AlCuPt$_{2}$ in No. 139 | DFT-r2SCAN | bulk modulus 217 GPa
Ag$_{5}$CuHf$_{6}$ in No. 35 | DFT-PBEsol | bulk modulus 133 GPa
ordered Ta$_{0.75}$Nb$_{0.25}$ in No. 225 | r²SCAN+rVV10 | bulk modulus 200 GPa
BiBr$_{6}$CdK in No. 149 | PET-OMAD-S (machine-learned potential) | bulk modulus 12 GPa
GaSi$_{2}$Y$_{2}$ in No. 71 | DFT-r2SCAN | bulk modulus 85 GPa
Au$_{3}$Nd$_{3}$Sb$_{4}$ in No. 220 | r²SCAN+rVV10 | bulk modulus 87 GPa
Fe$_{4}$Pt in No. 87 | DFT-r2SCAN | bulk modulus 197 GPa
Pd$_{2}$ScY in No. 123 | DFT-r2SCAN | bulk modulus 107 GPa
tungstenite (tungsten disulfide) in No. 194 | r²SCAN+rVV10 | bulk modulus 60 GPa; vs experiment: bulk modulus = 61 GPa
AsGePZn in No. 9 | MACE-MPA-0 (machine-learned potential) | bulk modulus 70 GPa
EuTiO$_{3}$ (europium titanate) in No. 221 | revPBE+D3 | bulk modulus 181 GPa; vs experiment: bulk modulus = 180.9 GPa (cubic perovskite, powder, 300 K, high-pressure x-ray diffraction)
RbKAgAs in P21/m | DFT-PBEsol | bulk modulus 22 GPa